r2SCAN+rVV10 run on ordered K0.5Na0.5BaI3 (#146) finished: theoretical minimum direct band gap = 4.60 eV, theoretical E_g (with SOC) = 4.31 eV
HSE06 run on RaGdF5 (#15) finished: theoretical minimum direct band gap = 8.93 eV, theoretical E_g (with SOC) = 8.67 eV
r2SCAN+U+rVV10 run on TlCuCoCl5 (#1) finished: theoretical minimum direct band gap = 0.74 eV, theoretical E_g (with SOC) = 0.73 eV
r²SCAN run on NaTl3Cr2O8 (#164) finished: theoretical minimum direct band gap = 2.72 eV, theoretical E_g (with SOC) = 2.46 eV
r2SCAN+rVV10 run on Ba2AgNpS5 (Cmc21) finished: theoretical minimum direct band gap = 0.57 eV, theoretical E_g (with SOC) = 0.40 eV
r2SCAN+U run on KLaPuCl6 (#163) finished: theoretical minimum direct band gap = 0.72 eV, theoretical E_g (with SOC) = 0.44 eV
HSE06 run on RbTaCl6 (#15) finished: theoretical minimum direct band gap = 3.95 eV, theoretical E_g (with SOC) = 3.87 eV, theoretical smallest direct gap including spin–orbit coupling (SOC) = 3.89 eV
HSE06 run on zircon-type LuVO4 (I41/amd) finished: theoretical minimum direct band gap = 4.48 eV, theoretical E_g (with SOC) = 4.48 eV; vs experiment: band gap 3.87 eV (luminescence excitation spectra), band gap 3.8 eV (single crystal)